Ir has a first ionisation energy of 8.97 eV.

The measured first ionisation energy of Pt is 8.96 eV.

The first ionisation energy of the Au atom is 9.23 eV.

The measured first ionisation energy of Hg is 10.44 eV.

Tables give the first ionisation energy of Tl as 6.11 eV.

Pb's first ionisation energy is 7.42 eV.

For Bi, the first ionisation energy is 7.29 eV.

Tables give the first ionisation energy of Po as 8.42 eV.

At's first ionisation energy is 9.32 eV.

For Rn, the first ionisation energy is 10.75 eV.